Pd2Pt2SeS3 in P-4m2; r²SCAN; volume: 19.4 Å³/atom
Mg2ScTi3S8 in R-3m; r²SCAN; volume: 20.3 Å³/atom
orthorhombic Sb2Se3, -2% uniaxial strain along [001]; HSE06+D3; volume: 27.4 Å³/atom; vs lab value: unstrained Sb2Se3 (Pnma): volume 26.92 Å³/atom (diffraction)
Na3WO3F3 in R3, +1.2% uniaxial strain along [0001]; r²SCAN; volume: 13.3 Å³/atom
ScGeS in P4/nmm, no. 129; r²SCAN; volume: 18.2 Å³/atom
VNbCP in P63mc, no. 186; r²SCAN; volume: 12.3 Å³/atom
Sn2Mn in P4/mmm, no. 123; LDA (remark: not the ground state); volume: 21.1 Å³/atom; vs lab value: Sn2Mn (I4/mcm): volume 19.94 Å³/atom (157 K, diffraction)
CsTlO2 in R-3m, -2.25% biaxial strain in the (0001) plane; LDA; volume: 16.8 Å³/atom
C14H15FeNO2 in P21; r²SCAN+rVV10; volume: 8.7 Å³/atom
TiV2C2 in C2/m; HSE06; volume: 10.8 Å³/atom
NiB4 in R-3m, no. 166; r²SCAN; volume: 7.3 Å³/atom
V3InSb5 in P6/mmm; r²SCAN+rVV10; volume: 24.2 Å³/atom